DFT results

Calculations on Sc3SeS2 (Immm) with r²SCAN yield an energy of formation of -2.0 eV/atom.
Calculations on Mg3Pd3Ga2 (Cmcm) with optB88-vdW (remark: doubtful: it includes the strain energy of another functional's geometry) yield an energy of formation of -0.6 eV/atom.
Calculations on TiTa2NiSi4 (Pmm2) with HSE06 yield an energy of formation of -0.3 eV/atom.
With B3LYP, we obtain for BiTeCl (P63mc) an energy of formation of -0.6 eV/atom. Measurements on it find a formation enthalpy of -165 kJ/mol (at 298 K, from vapour pressures).
Calculations on TiRhAl5 (P4/mmm) with RPA@r²SCAN yield an energy of formation of -0.6 eV/atom.
Calculations on PrFe(CN)6·4H2O (Cmcm) with r²SCAN+rVV10 yield an energy of formation of -0.5 eV/atom.
Calculations on CuAl (P4/mmm) with r²SCAN yield an energy of formation of -0.2 eV/atom. Experimentally, CuAl (C2/m) has a formation enthalpy of -9.8 kcal/mol (298 K).
With r²SCAN, we obtain for Nb6VCr (I4/mmm) an energy of formation of 0.1 eV/atom.
Calculations on V5Te4 (C2/m) with r²SCAN yield an energy of formation of -0.5 eV/atom.
With r²SCAN, we obtain for Sc6GaAl3 (P21/m) an energy of formation of -0.4 eV/atom.
Calculations on Y2AlGaW2O12 (P-3) with LDA (remark: doubtful: it includes the strain energy of another functional's geometry) yield an energy of formation of -2.9 eV/atom.
With r²SCAN+U, we obtain for Sr4CaYCu4Co2O14 (C2/m) an energy of formation of -2.1 eV/atom.
Calculations on Cu15Sb4BTe20 (I-4) with r²SCAN yield an energy of formation of -0.1 eV/atom.
Calculations on Ag3MnSc3S8 (R-3m) with r²SCAN yield an energy of formation of -1.2 eV/atom.
Calculations on Sr3Cu4Ge4 (Immm) with r²SCAN yield an energy of formation of -0.4 eV/atom.
With r²SCAN, we obtain for ErS2 (P21/c) an energy of formation of -2.0 eV/atom.